DFT results

compound & symmetry & system & measured & functional & remark & result \\
\hline
C15H14BrCuN3O2 & P-1 & - & - & r²SCAN+rVV10 & - & μ_0M_s 0.031 T \\
triclinic C$_{10}$H$_{4}$O$_{2}$S$_{4}$ & P$\bar{1}$, triclinic & - & - & r²SCAN+rVV10 shifted to the HSE06 gap & - & calculated excess of the optical onset over the energy gap 0.03 eV; direct-transition absorption onset at α = 10 × 10⁴ cm⁻¹ 3.36 eV; theoretical maximum power conversion efficiency of a 0.5 μm thick solar cell from direct absorption 25.5 % \\
Fe3Ga & Pm-3n & - & Fe3Ga (Pm-3m): volume = 12.45 Å³/atom (diffraction) & PBEsol & - & V/N 11.6 Å^3/atom \\
BaMgCdBi2 & P3m1 & - & - & r²SCAN+rVV10 & - & effective mass of electrons in the (001) plane 0.031 m₀; effective mass of electrons along the crystallographic c axis 0.087 m₀ \\
NbRh/3C-SiC(110) & - & - & - & r²SCAN with HSE06 band edges & this method failed its lab check & n-SBH 0.79 eV; p-SBH 1.43 eV \\
orthorhombic NbInPb intermetallic & Cmcm, orthorhombic & - & - & PBEsol & without LO-TO splitting & top zone-centre optical mode 192 cm⁻¹ \\
Na$_{2}$Te(111)/Al$_{4}$C$_{3}$(0001) & - & - & - & r²SCAN+rVV10 & - & interface separation energy 0.339 J m-2; closest atomic contact across the interface 2.82 Å; interface dipole Δ -0.466 eV \\
hexagonal BaPt$_{3}$Zn$_{2}$ intermetallic & P6/mmm, hexagonal & spin-orbit: if heavy & - & the Boltzmann equation for a metal (r²SCAN, scaled by Ziman's formula, with PBEsol's spin-orbit correction) & - & Ziman resistivity ρ$_{e}$-ph at T = 77 K (r²SCAN plus SOC correction, if any) 2.57 μΩ-cm \\
tetragonal lanthanum monoantimonide (LaSb) & P4/mmm, tetragonal & - & LaSb (Fm-3m): formation enthalpy = -261.1 kJ/mol (300 K, direct-reaction isoperibol calorimetry) & HSE06 & doubtful: it includes the strain energy of another functional's geometry & formation energy -1.22 eV atom⁻¹ \\
SrMg2P2O8 & P-3 & (10-11) surface, 7.8 Å film & - & HSE06 & - & calculated smallest valence-to-conduction band gap at the same k-point 6.001 eV \\
tetragonal calcium aluminum chromium oxide Ca$_{4}$Al$_{6}$CrO$_{16}$ & I$\bar{4}$, tetragonal & - & - & r2SCAN & - & electron–LO-phonon coupling constant α$_{e}$ 13.6; hole–LO-phonon Fröhlich coupling α$_{h}$ 15.3; ⟨ħω_LO⟩ 47 meV \\
orthorhombic Na$_{3}$Li$_{2}$AlSi$_{2}$O$_{8}$ & Cmce, orthorhombic & - & - & r²SCAN shifted to the HSE06 gap & - & direct-transition absorption onset at α = 1 × 10⁴ cm⁻¹ 6.57 eV; calculated excess of the optical onset over the energy gap 0.60 eV; direct-transition absorption onset at α = 10 × 10⁴ cm⁻¹ 7.59 eV; α$_{dir}$(589 nm) 0.00 per μm; theoretical maximum power conversion efficiency of a 0.5 μm thick solar cell from direct absorption 0.0 % \\
monoclinic Hf$_{4}$GeSe$_{5}$ & C2/m, monoclinic & - & - & r2SCAN & - & formation energy -1.31 eV atom⁻¹ \\
zinc aluminum oxide glass (Zn$_{0.8}$Al$_{0.2}$O$_{1.1}$) & - & - & - & r2SCAN & a learned potential made the glass & static relative permittivity 10.843 \\
monoclinic BaB$_{2}$S$_{4}$ & Cc, monoclinic & - & - & r2SCAN & - & C$_{44}$ 23.5 GPa; C$_{55}$ 22.6 GPa; C$_{66}$ 17.9 GPa; C$_{15}$ -10.9 GPa; C$_{25}$ -3.3 GPa; C$_{35}$ -28.4 GPa \\
rhombohedral strontium magnesium zinc germanide SrMg$_{2}$Zn$_{2}$Ge$_{2}$ & R$\bar{3}$m, rhombohedral & - & - & r2SCAN & - & ħω_p (intraband, unscreened) 3.60 eV; lowest of the three principal unscreened plasma energies 2.65 eV; lowest plasmon energy ħω_pl 12.71 eV; onset of interband transitions 0.55 eV; α$_{s}$ (opaque sample) 47 %; visible light transmittance of a 10 nm film 20 % \\